Values from experiment

| compound | unit cell volume [Å³], measured |
|---|---|
| NO2SbF6 (Cmmm, Z = 2, 150 K, X-ray diffraction) | 278.8 |
| PrPt2B2C (tetragonal body-centred borocarbide, I4/mmm, Z = 2, single crystal, single-crystal X-ray diffraction) | 158.5 |
| CeCoGeH (P4/nmm, Z = 2) | 126.2 |
| C4H5ON4 (P21/c, 56 atoms per cell, 173 K, diffraction) | 535.9 |
| SnBr4 (P21/c, 20 atoms per cell, diffraction) | 779.1 |
| C8H14CoO12 (P-1, Z = 1, 298 K, diffraction) | 319.8 |
| UGeTe (UGeTe type, I4/mmm, Z = 4, X-ray powder diffraction) | 297.3 |
| Ag3SbS3 (R3c, hexagonal axes, Z = 6, diffraction) | 920.4 |
| ZrV2O7 (Pa-3, Z = 4, 300 K, synchrotron X-ray powder diffraction) | 676.6 |
| CaBi2 (orthorhombic ZrSi2 type, Cmcm, Z = 4, 300 K, powder XRD) | 369.9 |
| C8H10K2N2Zn (C2/c, Z = 4, 170 K, diffraction) | 1296 |
| NbCl4 (C2/m, 20 atoms per cell, diffraction) | 491.4 |